Simulation summary

* LuV2O6 [P-1]: r²SCAN+U largest spin moment within a sphere 0.70 μB
* Ag₂MnTi₂S₆ [P3̄1m]: DFT (r2SCAN) largest spin moment within a sphere 4.13 μB
* YVPt₆ [P4/mmm]: DFT (r2SCAN) largest spin moment within a sphere 1.44 μB
* FeTiV₄O₁₂ [C2]: r²SCAN+U largest spin moment within a sphere 3.46 μB
* Ca3Co2O6 [C2/c]: r²SCAN+U largest spin moment within a sphere 2.94 μB [lab value: Ca3Co2O6 (rhombohedral, R-3c): ordered moment = 5.1 μB (single crystal, for Co, single-crystal magnetization)]
* Na₂CeYTe₄ [P2/m]: r²SCAN+rVV10 largest spin moment within a sphere 1.04 μB
* Gd3ONSe2 [C2/m]: DFT (r2SCAN) largest spin moment within a sphere 6.86 μB
* Co2Ni3As2 [Ibam]: DFT (r2SCAN) largest spin moment within a sphere 1.07 μB, best other order less best altermagnet -27 meV per magnetic atom
* Ba₂MnHfSe₅ [Cmc2₁]: r²SCAN+rVV10 largest spin moment within a sphere 4.14 μB, best other order less best altermagnet -37 meV per magnetic atom
* Zn4MnTe4Se [I-4]: r²SCAN+rVV10 largest spin moment within a sphere 4.34 μB
* ilmenite-type MnSnO₃: r²SCAN+U largest spin moment within a sphere 4.21 μB
* NbVO4 [P21/c]: r²SCAN+U largest spin moment within a sphere 1.54 μB, best other order less best altermagnet -33 meV per magnetic atom
* K3Cr(PO4)2 [C2/m]: r²SCAN+U largest spin moment within a sphere 2.46 μB
* CdFe₂AsO₄ [C2/c]: r²SCAN+U largest spin moment within a sphere 3.34 μB, mean spin splitting in the top 1 eV of filled states 0.029 eV, mean spin splitting in the bottom 1 eV of empty states 0.028 eV, best other order less best altermagnet -1.1 meV per magnetic atom
* LiCoPO₄ [C2/c]: r²SCAN+U largest spin moment within a sphere 2.62 μB, best other order less best altermagnet -1.8 meV per magnetic atom [lab value: LiCoPO4 (olivine, Pnma): ordered moment = 3.35 μB (for Co)]